Calculated properties

formula	space group	case	method	remark	result	measured
Pd3Au	I4/mmm	-	r²SCAN	-	lowest zone-centre optic mode frequency (negative when imaginary) 120.2 cm⁻¹	-
Au2ZrTe3	C2/m	-	r2SCAN+rVV10	-	energy above the hull (EAH) 26 meV atom⁻¹; energy of cohesion 4.05 eV atom⁻¹; crystal density 8.87 g/cm3; formation energy per atom including spin-orbit coupling -0.523 eV atom⁻¹	-
1L-arsenene on a Ru(10-11) electrode	-	-	r2SCAN+rVV10	the sheet didn't stay whole	unrelaxed work of separation W_sep 3.380 J m⁻²; interlayer distance 1.893 Å; WF of the contact 5.047 eV; vacuum level change (sheet-covered minus bare surface) -0.578 eV	-
CaScCu2Pb2	P-3m1	-	PET-OMat-S (machine-learned potential)	-	lowest zone-centre optic mode frequency (negative when imaginary) 55.51 cm⁻¹	-
SnMo2O7	P21/c	-	r2SCAN+rVV10	-	crystal density 6.03 g/cm3; energy above the convex hull of competing phases 26 meV atom⁻¹; energy of cohesion 5.59 eV atom⁻¹; DOS at EF 0.29 per eV per atom	-
Sc2NiPtSb2	Pm	-	r²SCAN	-	mean net atomic charge of Sc from Bader analysis 1.60 e; mean net atomic charge of Ni from Bader analysis -0.83 e; mean net atomic charge of Pt from Bader analysis -1.58 e; mean net atomic charge of Sb from Bader analysis -0.39 e	-
Ti5Pt6Zn	Immm	-	r²SCAN	-	N(EF) including spin-orbit coupling 0.64 per eV per atom; cohesive energy including spin-orbit coupling 5.55 eV atom⁻¹	-
ordered Cd0.25Zn0.75O	Pmn21	point defect N_O, 2a (0, 0.16, 0.58)	r2SCAN with HSE06 band edges	-	(0/-) acceptor level above the valence band 1.45 eV; (0/-) acceptor level below the conduction band 0.54 eV	-
CaLa2PdO6	P21/c	300 K	r²SCAN	-	lattice contribution to the thermal conductivity 3.2 W/m·K; isotopically pure κph 3.2 W/m·K; κ_lat (grain size 100 nm) 2.3 W/m·K; lattice component of thermal diffusivity 1.3 mm²/s; ρc_v 2.46 MJ/(m³ K); anharmonic phonon linewidth as a percentage of phonon frequency (weighted by heat capacity) 2.7	-
MgCd2Te3(010) surface	Cc	MgCdTe2-terminated, with Cd2Te2 beneath	r2SCAN+rVV10	-	direction-averaged surface stress (tensile positive) 0.3 N/m	-
GdZnAsO	P4/nmm	-	r²SCAN	-	largest single-site spin moment (m_max) 6.751 μB	-
ordered In0.8Al0.2N	R3m	-	HSE06	-	theoretical band gap Eg 0.98 eV	-
ordered CsK0.5Li0.5Se	Ibam	-	HSE06	-	theoretical band gap Eg 3.14 eV	-
Cs3PtH5	P4/mbm	-	r²SCAN	-	energy above the hull (EAH) 3 meV atom⁻¹; energy of cohesion 2.59 eV atom⁻¹; crystal density 4.80 g/cm3; formation energy per atom including spin-orbit coupling -0.429 eV atom⁻¹	-
SrVF5	C2/c	-	r2SCAN+U	-	electron effective mass 43.00 m_0	-
Sr2CaCu9	R-3m	-	r²SCAN	-	volume-specific absorption cross-section σ_abs/V of a small sphere in H₂O (400–700 nm) 28 μm²/μm³; volume-specific absorption cross-section σ_abs/V of a small sphere in H₂O (700–1350 nm) 3.9 μm²/μm³	-
B8 AlAs	-	-	GGA-PBEsol	-	formation energy from the elements -0.27 eV atom⁻¹	AlAs (F-43m): formation enthalpy = -27.8 kcal/mol (298 K)
B2 MnRh	-	-	HSE06	-	theoretical band gap Eg 0.00 eV	-
Rb2Zn3RuF12	R-3m	-	r²SCAN	-	ΔE to next VB (same spin) 0.33 eV; ΔE to VB top of opposite spin 0.41 eV	-
SrNiS3	P63/mmc	-	GGA-PBEsol	-	cell volume per atom 19.2 Å³ per atom	-
Ca4RuN4	P-1	-	r²SCAN	-	shear modulus 51 GPa; Young modulus 130 GPa	-
Sc2SbS	R-3m	-	optB88-vdW	-	density of states N(E) averaged over approximately EF ± 0.2 eV 0.501 states/eV per atom; mean Fermi velocity ⟨vF⟩ 4.426 10⁵ m/s	-
Hf2Co12B7	P-6	-	r²SCAN	-	average Bader volume per Hf atom 11.4 Å3; average Bader volume per Co atom 9.8 Å3; average Bader volume per B atom 7.9 Å3	-
WV3C4	Pmm2	-	HSE06	-	formation energy from the elements -0.13 eV atom⁻¹	-
Pb2GeS4	P21/c	-	r2SCAN+rVV10	-	shear modulus 12.6 GPa; Young modulus 32.9 GPa; Poisson's ratio 0.31; crystal density 5.72 g/cm3; hydrostatic bulk modulus 25.4 GPa; universal anisotropy index A^U 2.3	-
β-FeB	Pnma	-	r2SCAN+D4	-	bulk modulus B0 243 GPa	bulk modulus = 248 GPa (powder, X-ray diffraction in a diamond anvil cell to 24 GPa)
Ba2Sn8Bi	P-1	-	r²SCAN	-	second-order elastic constant C11 66.4 GPa; second-order elastic constant C12 29.9 GPa; second-order elastic constant C13 27.3 GPa; second-order elastic constant C22 59.0 GPa; second-order elastic constant C23 28.5 GPa; second-order elastic constant C33 60.1 GPa	-
WSeS	P-6m2	-	r2SCAN+rVV10	-	shortest W–S bond length 2.42 Å; shortest W–Se bond length 2.52 Å	-
LiCuZnSiS4	P-421m	-	r²SCAN	-	formation energy from the elements -0.91 eV atom⁻¹	-
Ba2YbF6	Cmce	-	r²SCAN	-	cell volume per atom 17.9 Å³ per atom	-
InSbS	C2/m	Cl on S's site	r2SCAN+rVV10 with HSE06 band edges	further charges may be stable	(+/-) transition level above the valence band 1.01 eV; (+/-) transition level below the conduction band 0.40 eV	-
TaMn2Pt9	P4/mmm	-	r²SCAN	-	crystal density 18.57 g/cm3; energy above the convex hull of competing phases 77 meV atom⁻¹; energy of cohesion 6.02 eV atom⁻¹; DOS at EF 0.74 per eV per atom	-